Task: estimate the OFR2 result for ScRhPt2 (space group #123).
Answer: E_form -0.9 eV/atom

Q: What does r²SCAN+U give for AgMn3O8 (space group C2/m)?
A: The C11 is 97.2 GPa, the C12 is 56.8 GPa, the C13 is 30.9 GPa, the C22 is 202 GPa, the C23 is 62.2 GPa and the C33 is 92.5 GPa.

Q: What does DFT (LDA) give for Sc2ZnAl3 (space group #166)?
A: The lowest Γ-point phonon frequency excluding acoustic modes (imaginary reported as negative) is 121.6 cm-1.

Task: estimate the r²SCAN+rVV10 result for GaBr2 (digallium tetrabromide) (space group #52).
Answer: Ga a-axis RMS displacement at 298 K 0.183 Å, root mean square displacement (RMSD) of Ga along the crystallographic b axis at 298 K 0.208 Å, u_rms of Ga along c at 298 K 0.208 Å, Br a-axis RMS displacement at 298 K 0.174 Å, root mean square displacement (RMSD) of Br along the crystallographic b axis at 298 K 0.189 Å and u_rms of Br along c at 298 K 0.188 Å

Task: estimate the HSE06 + SOC result for the interface of InxAl1−xAs (x = 0.9375) with InAs1−xSbx (x = 0.25), strained to In0.9375Al0.0625As (001).
Answer: conduction band offset ΔE_c (positive if lower in In0.9375Al0.0625As) -0.022 eV, valence band offset ΔE_v (positive if lower in InAs0.75Sb0.25) -0.354 eV, calculated energy gap of In0.9375Al0.0625As 0.433 eV and calculated energy gap of InAs0.75Sb0.25 0.057 eV

Q: What does r²SCAN+rVV10 give for non-crystalline Zr0.81Ti0.19O2 (remark: a learned potential made the glass)?
A: The mass per unit volume is 5.23 g/cc.

Task: estimate the hybrid DFT (HSE06) result for KBiVBr6 (space group P-31c).
Answer: calculated lowest direct bandgap 3.10 eV and calculated fundamental gap including spin–orbit effects 2.14 eV

Task: estimate the HSE06 + SOC result for AlSnSe (space group R-3m).
Answer: undoped thermopower at 900 K with ∇T along a -27 uV/K, undoped thermopower at 600 K with ∇T along c -64 uV/K and undoped thermopower at 900 K with ∇T along c -91 uV/K

Task: estimate the DFT (r2SCAN) result for Sm3Ir2Si2 (space group #63).
Answer: n(Sm 5d) per atom summed over filled states 2.2, E_F-referenced center of mass of the occupied Sm 5d partial DOS -2.31 eV, n(Ir 5d) per atom summed over filled states 8.0, E_F-referenced center of mass of the occupied Ir 5d partial DOS -2.90 eV, n(Si 3p) per atom summed over filled states 2.9 and E_F-referenced center of mass of the occupied Si 3p partial DOS -3.28 eV

Task: estimate the DFT (r2SCAN) result for Hf2Cr3Si (space group #166).
Answer: product of resistivity and electron mean free path along the least favourable axis 19.8 ×10⁻¹⁶ Ω m²

Q: What does DFT (r2SCAN) give for Ta2WN (space group #12)?
A: The net magnetic moment μ is 0.0 μB per atom.

Task: estimate the DFT (r2SCAN) result for Ca3TeO6 (tricalcium tellurate) (space group #148) (at 600 K).
Answer: 50% thermal conductivity accumulation frequency 67 cm-1 and 90% thermal conductivity accumulation frequency 150 cm-1

Q: What does HSE06 + SOC give for free carriers (electrons) in BiAsSe3 (space group #11)?
A: The thermopower S with 1e+19 carriers/cm³ at 900 K is -98 uV/K, the thermopower S with 1e+20 carriers/cm³ at 900 K is -208 uV/K and the thermopower S with 1e+21 carriers/cm³ at 900 K is -70 uV/K.

Measurements on unstrained Sr3PbO (Pm-3m) find a volume of 27.32 Å³/atom (diffraction).
Q: What does DFT (PBEsol) give for antiperovskite Sr3PbO (space group Pm-3m) (+2% biaxial strain in the (110) plane)?
A: The volume is 28 Å3/atom.

Task: estimate the r²SCAN+rVV10 with HSE06 band edges result for a wurtzite-derived Zn2PN3(100)/hexagonal AlN(11-20) stack.
Answer: valence band offset ΔE_v (positive if lower in AlN) 0.119 eV and conduction band offset ΔE_c (positive if lower in AlN) -1.31 eV

Task: estimate the hybrid DFT (HSE06) result for Ti6Nb4CoPd (space group #139) (+1% biaxial strain in the (110) plane).
Answer: near-Fermi-level density of states (DOS, window half-width ≈ 0.4 eV) 0.997 states/eV per atom, elastic strain energy -1.290 meV/atom and average of the two in-plane principal stresses (tension taken as positive) -0.950 GPa

Q: What does DFT (r2SCAN) give for the ZrAsTe(011) surface (space group #71)?
A: The work function is 5.1 eV.

Q: What does r²SCAN+rVV10, against HSE06's band edges give for Sb on the Te site in ordered Cd0.5Zn0.5Te (space group #115)?
A: The deepest defect level measured from the nearest band edge is 0.60 eV and the dopant acceptor ionization energy E_A − E_V is 0.60 eV.

Q: What does r²SCAN + SOC give for p-type carriers in AgCuCdSiS4 (space group #82) (remark: The undoped crystal's own electrons and holes change the coefficient by 10 μV/K or more up to 10¹⁸ per cm³ at 900 K, and the second set's often at heavier doping and lower temperature too. Those values hang on the gap, and on giving electrons and holes the same relaxation time. r2SCAN usually makes a gap too narrow. HSE06 gives these bands a gap of 2.10 eV)?
A: The peak relaxation-time-normalized power factor at 300 K is 22 ×10¹⁰ W/(m K² s), the peak relaxation-time-normalized power factor at 600 K is 44 ×10¹⁰ W/(m K² s) and the peak relaxation-time-normalized power factor at 900 K is 51 ×10¹⁰ W/(m K² s).

Task: estimate the DFT (r2SCAN) result for Mo5P4 (space group #87).
Answer: mean Bader atomic volume of molybdenum 13.7 Å³ and mean Bader atomic volume of phosphorus 18.0 Å³

Q: What does DFT (r2SCAN) give for BaPb2N2 (space group #164)?
A: The lowest Γ-point phonon frequency excluding acoustic modes (imaginary reported as negative) is 42.79 cm-1.

Task: estimate the r²SCAN + SOC result for Ni3Ga (space group #194).
Answer: Ni orbital magnetic moment (spin quantization axis along [210]) 0.023 μ_B and Ni orbital moment for magnetization along the b axis 0.023 μ_B

Q: What does full matrix elements in PBEsol, on HSE06's bands give for Cu2MgSiTe4 (space group I-42m)?
A: The full-matrix-element electron mobility is 310 cm2/V·s.

Task: estimate the r²SCAN shifted to the HSE06 gap result for Sr3CaRhO6 (space group #167).
Answer: calculated absorption onset energy minus bandgap 0.04 eV, photon energy hν at the 10 per micron onset of direct absorption 1.64 eV and photovoltaic efficiency limit of a 0.5 μm film from direct optical transitions 21.6 %

Q: What does r²SCAN+rVV10 give for AlPTe4 (space group #112)?
A: The n(Te 5p) per atom summed over filled states is 4.2 and the mean energy of the filled tellurium 5p states measured from the valence band edge is -2.37 eV.

Task: estimate the r²SCAN+U result for V6O7F5 (space group #5).
Answer: saturation magnetization 0.66 T and spin polarisation at the Fermi level 100 %

Q: What does r²SCAN with HSE06 band edges give for N on the S site in AgCuAl2S4 (space group #121) (remark: further charges may be stable)?
A: The ZPL position for electron capture by a center of charge 0 is 1.69 eV, the reorganisation energy λ for electron capture by a centre of charge 0 is 0.21 eV, the mean phonon energy ħω for electron capture at q = 0 is 59 meV, the lower limit on the Huang–Rhys factor for electron capture by a center of charge 0 is 3.6, the classical CC-diagram barrier to nonradiative electron trapping by a defect of charge 0 is 2.55 eV and the PL band maximum ħω_max for radiative capture of a CBM electron in charge state 0 is 1.47 eV.

Q: What does r²SCAN+rVV10 give for alpha-TiNI (space group Pmmn)?
A: The E_form is -1.4 eV/atom.

Task: estimate the hybrid DFT (HSE06) result for C4H6LiN3O6 (space group #2).
Answer: calculated bandgap 5.0 eV

Q: What does r²SCAN+rVV10 give for RbNa2I3 (space group #71)?
A: The energy separation between the two highest valence bands is 0.03 eV.

Q: What does DFT (r2SCAN) give for ZrTiCo (space group P21/m)?
A: The unsigned quadrupole coupling constant (QCC) of Ti is 12.8 MHz, the highest NQR transition frequency for Ti is 2.74 MHz, the principal component of the electric field gradient at the cobalt site is -3.35 ×10²¹ V/m², the (V_xx − V_yy)/V_zz at the Co site is 0.56, the unsigned quadrupole coupling constant (QCC) of Co is 34.1 MHz and the highest NQR transition frequency for Co is 7.06 MHz.

Task: estimate the DFT (r2SCAN) result for Ru2ZrSn (space group #123) (remark: metallic, and in good metals electrons carry most of the heat).
Answer: bulk/shear modulus ratio 2.04, longitudinal sound velocity v_L 5.73 km/s, v_t 3.12 km/s, mean sound speed 3.48 km/s, T_D 406 K and minimal lattice thermal conductivity (k_min) 1.0 W/(m·K)